Computed values

formula; symmetry; functional; ΔEf [eV per atom]; experiment
orthorhombic Li2CO3; C222_1, no. 20; PBE0; -2.0; Li2CO3 (C2/c): formation enthalpy -1215.9 kJ/mol (298 K)
Ti4N5; I4/m; DFT (PBEsol); -1.6; -
cubic Cs2Po; Fm-3m, no. 225; r2SCAN+rVV10; -1.1; -
monoclinic iron oxide FeO; P2, no. 3; r2SCAN+U; -1.4; FeO (wüstite, Fm-3m): formation enthalpy -272 kJ/mol (298.15 K, actual composition about Fe0.95O)
trigonal iron tungsten nitride FeW4N6; P-3m1, no. 164; r2SCAN meta-GGA; -0.3; -
triclinic Li2VTeO6; P1, no. 1; r2SCAN+U; -2.0; -
LaZn; Pm-3m; PET-OMAD-S (machine-learned potential); -0.4; formation enthalpy -60 kJ/mol (at 298 K, by solution calorimetry in tin)
cubic Cs2CaGeF6; Fm-3m, no. 225; HSE06 hybrid DFT; -2.9; -
HfTa2C3; P-3m1; r2SCAN meta-GGA; -0.9; -
Cs3NiO2(O2)2; P-1; r2SCAN+U; -1.1; -
tetragonal HfSiS; P4/nmm, no. 129; r2SCAN meta-GGA; -1.3; -
orthorhombic MnTi6TeO16; Cmmm, no. 65; r2SCAN+U; -2.8; -
trigonal rubidium sodium cadmium antimonide RbNaCd2Sb2; P-3m1, no. 164; r2SCAN+rVV10; -0.5; -
beta-eucryptite (LiAlSiO4); P6_422, no. 181; r2SCAN+rVV10; -3.0; LiAlSiO4 (eucryptite): formation enthalpy -2123.3 kJ/mol (298.15 K)
tetragonal Ti-Re-Hg compound Ti4Re2Hg; P4/nmm, no. 129; r2SCAN+rVV10; -0.3; -
tetragonal sodium thallium tantalum telluride NaTl2TaTe4; I-42m, no. 121; r2SCAN+rVV10; -0.5; -